DFT results

an estimate of Ce³⁺'s light (r²SCAN+U ΔSCF and a learned potential's force constants, scaled to measurement) predicts that Cs2NaYH6 (Fm-3m) has a predicted energy of the 5d–4f luminescence of Ce³⁺ of 2.03 eV. r²SCAN+SOC predicts that Ca2N3W (P-1) has a valence-band spin splitting Δ_v of 0.00 meV, a spin-splitting parameter α of the valence band of 0.00 eV Å, a magnitude of the conduction-band spin splitting of 0.00 meV and a spin-splitting strength α in the conduction band of 0.00 eV Å. r²SCAN shifted to the HSE06 gap predicts that Y3ScS6 (R-3) has a photon energy at which the direct absorption coefficient reaches 1 μm⁻¹ of 3.62 eV, a theoretical absorption onset relative to the band gap of 0.12 eV, a photon energy at which the direct absorption coefficient reaches 10 μm⁻¹ of 3.80 eV, a direct contribution to the absorption coefficient at 589 nm of 0.00 per μm and a theoretical maximum power conversion efficiency of a 0.5 μm thick solar cell from direct absorption of 0.8 %. rVV10 gives a neutral interstitial H atom (H_i) in MnS2 (Pm) (24-atom supercell, Mn-rich conditions) an energy of formation of 0.2 eV. r²SCAN+rVV10 with HSE06 band edges gives R-3m KHoS2(10-14) on Fm-3m Li2Se(110) (remark: 4f levels left out) a valence band offset of KHoS2 with respect to Li2Se of -0.40 eV and a conduction band offset of KHoS2 with respect to Li2Se of -0.90 eV. PBEsol gives the (110) surface of OsAl (Pm-3m) (10.6 Å film) a DOS within ~0.2 eV of E_F of 0.893 states/eV per atom. r²SCAN+rVV10 predicts that a configurationally random alloy of AgInSe0.75Te1.25 (I-42d) has a volume per atom of 31 Å³/atom. r2SCAN gives GeNb2O6 (Cc) (remark: signs depend on the cell's orientation) a Pockels coefficient r13 of 7.62 pm/V, a Pockels coefficient r53 of 7.38 pm/V, a Pockels coefficient r11 of 6.23 pm/V, a Pockels coefficient r51 of 5.56 pm/V, a Pockels coefficient r62 of 3.52 pm/V and a Pockels coefficient r42 of 2.29 pm/V. r2SCAN predicts that Co2NbZn (Fm-3m) (+1.2% isotropic strain within the (001) plane) (remark: without LO-TO splitting) has a highest optical phonon frequency at Γ of 230 cm⁻¹. r2SCAN predicts that AuBa2Ge4Pd3 (P-4m2) has a volume per atom of 21 Å³/atom. r2SCAN gives AuRuZn2 (P4/mmm) a theoretical band-gap energy of 0.0 eV. r2SCAN gives BaIr2GeAs (I4mm) a R at λ = 450 nm of 39 %, a R at λ = 550 nm of 44 %, a R at λ = 633 nm of 51 % and a R at λ = 650 nm of 51 %. PET-OMat-S (machine-learned potential) gives Co2Pt3Ni3 (Cm) a lowest optical phonon frequency at Γ (imaginary shown as negative) of 60.99 cm⁻¹. HSE06 gives BaSbO3 (R-3) a lattice constant a of 5.996 Å, a c-axis lattice parameter of 14.62 Å, a density of 6.723 g cm⁻³, a nearest-neighbor distance averaged over all atoms of 2.188 Å and an average distance from Sb to its 6 nearest neighbors of 2.125 Å. r2SCAN gives IrNiRh (I4mm) a bulk resistivity times mean free path along the axis where the product is largest of 4.76 ×10⁻¹⁶ Ω m². HSE06 predicts that a pair made of an interstitial O atom and S substituting for C (O_i–S_C) in 4H-CSi (remark: S_C–O_i(+2) is lower with its parts further apart) has a net spin magnetic moment m_s at defect charge +2 of 0 μ_B. r2SCAN gives a (100) slab of CNSc4 (P2/m) (terminated by 2 Sc over CN) a directionally averaged tensile surface stress of 0.0 N/m. r2SCAN predicts that AsPtSr (I41md) has an unscreened Drude ħω_p of 3.63 eV, a smallest principal Drude plasma energy ħω_p of 3.23 eV, a ħω of the lowest plasmon of 13.85 eV, a −ε_1/ε_2 at 633 nm of 0.01, an opaque-surface solar absorptance α_sol of 54 % and a daylight transmittance of a 10 nm film of 40 %. r2SCAN gives B2BaS4 (Cc) a largest principal value of the r2SCAN BTE lattice thermal conductivity tensor at room temperature of 2.64 W/mK. r²SCAN+rVV10 predicts that C12H14ClN3 (P-1) has a theoretical band-gap energy of 1.9 eV. HSE06 predicts that Hg2Mn2SeTe3 (P3m1) (on the lattice of Hg2Zn2SeTe3) has a maximum local spin moment of 4.507 μ_B. r2SCAN predicts that Y2ZnSnO6 (C2/m) (at 2.5 GPa) has a median energy of optical transitions of 9.072 eV. r²SCAN+U predicts that MnSnSbO6 (C2/c) has a saturation magnetisation μ_0M_s of 0.45 T. HSE06 gives Al2Ba6Se9 (I4/m) a theoretical band-gap energy of 3.1 eV.